β-NaFeO2-type InLiSe2 by r²SCAN+rVV10 → S_vib at 50 K 23.2 J/(mol K), S_vib at 100 K 55.2 J/(mol K), S_vib at 200 K 106.0 J/(mol K), S_vib at 298 K 141.2 J/(mol K), S_vib at 600 K 208.0 J/(mol K), S_vib at 1000 K 258.0 J/(mol K); vs observed: standard entropy = 146.6 J/(mol K) (298.15 K, adiabatic calorimetry)
BiCaSe2F (space group P4/nmm) by r²SCAN+rVV10 → S_vib at 50 K 27.5 J/(mol K), S_vib at 100 K 73.5 J/(mol K), S_vib at 200 K 143.0 J/(mol K), S_vib at 298 K 189.0 J/(mol K), S_vib at 600 K 274.0 J/(mol K), S_vib at 1000 K 337.0 J/(mol K)
Cu3PSe3S (space group Cm) by r²SCAN → S_vib at 50 K 36.0 J/(mol K), S_vib at 100 K 100.0 J/(mol K), S_vib at 200 K 203.2 J/(mol K), S_vib at 298 K 274.4 J/(mol K), S_vib at 600 K 408.0 J/(mol K), S_vib at 1000 K 508.8 J/(mol K)
Cm6HfO12 (space group R-3) by r²SCAN → S_vib at 50 K 0.30 k_B per atom, S_vib at 100 K 0.93 k_B per atom, S_vib at 200 K 2.13 k_B per atom, S_vib at 298 K 3.08 k_B per atom, S_vib at 600 K 4.99 k_B per atom, S_vib at 1000 K 6.48 k_B per atom
PdZnAgF6 (space group C2/c) by r²SCAN → S_vib at 50 K 31.5 J/(mol K), S_vib at 100 K 86.4 J/(mol K), S_vib at 200 K 185.4 J/(mol K), S_vib at 298 K 260.1 J/(mol K), S_vib at 600 K 405.9 J/(mol K), S_vib at 1000 K 518.4 J/(mol K)
HgCu2GeSe2S2 (space group Fmm2) by r²SCAN → S_vib at 50 K 50.4 J/(mol K), S_vib at 100 K 119.2 J/(mol K), S_vib at 200 K 225.6 J/(mol K), S_vib at 298 K 297.6 J/(mol K), S_vib at 600 K 432.0 J/(mol K), S_vib at 1000 K 533.6 J/(mol K)
V5Cs2O13 (space group I4mm) by r²SCAN+U → S_vib at 50 K 82 J/(mol K), S_vib at 100 K 188 J/(mol K), S_vib at 200 K 364 J/(mol K), S_vib at 298 K 500 J/(mol K), S_vib at 600 K 790 J/(mol K), S_vib at 1000 K 1028 J/(mol K)
ZnBa3ON2 (space group P4/mmm) by r²SCAN → S_vib at 50 K 35.7 J/(mol K), S_vib at 100 K 95.9 J/(mol K), S_vib at 200 K 184.8 J/(mol K), S_vib at 298 K 245.0 J/(mol K), S_vib at 600 K 360.5 J/(mol K), S_vib at 1000 K 448.0 J/(mol K)
skutterudite CoP3 by r²SCAN → S_vib at 50 K 1.2 J/(mol K), S_vib at 100 K 9.2 J/(mol K), S_vib at 200 K 39.2 J/(mol K), S_vib at 298 K 68.0 J/(mol K), S_vib at 600 K 129.6 J/(mol K), S_vib at 1000 K 178.8 J/(mol K); vs observed: standard entropy = 98.4 J/(mol K) (298 K)
RuPSe (space group P21/c) by r²SCAN → S_vib at 50 K 2.4 J/(mol K), S_vib at 100 K 14.7 J/(mol K), S_vib at 200 K 45.0 J/(mol K), S_vib at 298 K 69.6 J/(mol K), S_vib at 600 K 118.2 J/(mol K), S_vib at 1000 K 155.7 J/(mol K)
YLaS3 (space group Pnma) by r²SCAN+rVV10 → S_vib at 50 K 19.5 J/(mol K), S_vib at 100 K 57.0 J/(mol K), S_vib at 200 K 120.5 J/(mol K), S_vib at 298 K 165.0 J/(mol K), S_vib at 600 K 248.5 J/(mol K), S_vib at 1000 K 311.5 J/(mol K)
AgCr4SnSe8 (space group F-43m) by r²SCAN → S_vib at 50 K 57 J/(mol K), S_vib at 100 K 172 J/(mol K), S_vib at 200 K 361 J/(mol K), S_vib at 298 K 489 J/(mol K), S_vib at 600 K 725 J/(mol K), S_vib at 1000 K 902 J/(mol K)
NiCo3 (space group P6_3/mmc) by r²SCAN → S_vib at 50 K 3.6 J/(mol K), S_vib at 100 K 23.2 J/(mol K), S_vib at 200 K 69.6 J/(mol K), S_vib at 298 K 104.0 J/(mol K), S_vib at 600 K 170.4 J/(mol K), S_vib at 1000 K 220.4 J/(mol K)
ZnP2 (space group Pna2_1) by r²SCAN → S_vib at 50 K 5.4 J/(mol K), S_vib at 100 K 20.1 J/(mol K), S_vib at 200 K 50.1 J/(mol K), S_vib at 298 K 73.8 J/(mol K), S_vib at 600 K 121.8 J/(mol K), S_vib at 1000 K 159.0 J/(mol K); vs observed: ZnP2 (phase not stated): standard entropy = 14.4 cal/(mol K) (298 K)
Ag2BaGeSe3S (space group P1) by r²SCAN+rVV10 → S_vib at 50 K 68.0 J/(mol K), S_vib at 100 K 151.2 J/(mol K), S_vib at 200 K 265.6 J/(mol K), S_vib at 298 K 339.2 J/(mol K), S_vib at 600 K 475.2 J/(mol K), S_vib at 1000 K 576.8 J/(mol K)
Nb3K2O5Cl7 (space group C2/c) by r²SCAN → S_vib at 50 K 85 J/(mol K), S_vib at 100 K 207 J/(mol K), S_vib at 200 K 403 J/(mol K), S_vib at 298 K 542 J/(mol K), S_vib at 600 K 814 J/(mol K), S_vib at 1000 K 1025 J/(mol K)
RhZnY2O6 (space group P2_1/c) by r²SCAN → S_vib at 50 K 11 J/(mol K), S_vib at 100 K 48 J/(mol K), S_vib at 200 K 131 J/(mol K), S_vib at 298 K 203 J/(mol K), S_vib at 600 K 357 J/(mol K), S_vib at 1000 K 480 J/(mol K)
ZrGa5La3O14 (space group P321) by r²SCAN → S_vib at 50 K 41 J/(mol K), S_vib at 100 K 140 J/(mol K), S_vib at 200 K 334 J/(mol K), S_vib at 298 K 494 J/(mol K), S_vib at 600 K 842 J/(mol K), S_vib at 1000 K 1122 J/(mol K)
CuAgBa4O6 (space group Cmcm) by r²SCAN → S_vib at 50 K 38 J/(mol K), S_vib at 100 K 118 J/(mol K), S_vib at 200 K 253 J/(mol K), S_vib at 298 K 352 J/(mol K), S_vib at 600 K 546 J/(mol K), S_vib at 1000 K 696 J/(mol K)
wurtzite GaAs by r²SCAN → S_vib at 50 K 6.8 J/(mol K), S_vib at 100 K 21.2 J/(mol K), S_vib at 200 K 46.6 J/(mol K), S_vib at 298 K 64.4 J/(mol K), S_vib at 600 K 98.0 J/(mol K), S_vib at 1000 K 123.2 J/(mol K); vs observed: GaAs (F-43m): standard entropy = 64.2 J/(mol K) (298 K)
AlNiZnO4 (space group C2/c) by r²SCAN+U → S_vib at 50 K 2.8 J/(mol K), S_vib at 100 K 16.8 J/(mol K), S_vib at 200 K 59.5 J/(mol K), S_vib at 298 K 102.2 J/(mol K), S_vib at 600 K 203.0 J/(mol K), S_vib at 1000 K 287.0 J/(mol K)
Ca(VO)2(PO4)2 (space group Fdd2) by r²SCAN+U → S_vib at 50 K 9 J/(mol K), S_vib at 100 K 48 J/(mol K), S_vib at 200 K 144 J/(mol K), S_vib at 298 K 232 J/(mol K), S_vib at 600 K 435 J/(mol K), S_vib at 1000 K 610 J/(mol K)
Mn2Ba3O6 (space group I4/mmm) by r²SCAN+U → S_vib at 50 K 22 J/(mol K), S_vib at 100 K 78 J/(mol K), S_vib at 200 K 192 J/(mol K), S_vib at 298 K 283 J/(mol K), S_vib at 600 K 461 J/(mol K), S_vib at 1000 K 598 J/(mol K)
C6H8CdCl2N2 (space group P2_1/m) by r²SCAN+rVV10 → S_vib at 50 K 36 J/(mol K), S_vib at 100 K 89 J/(mol K), S_vib at 200 K 177 J/(mol K), S_vib at 298 K 249 J/(mol K), S_vib at 600 K 428 J/(mol K), S_vib at 1000 K 602 J/(mol K)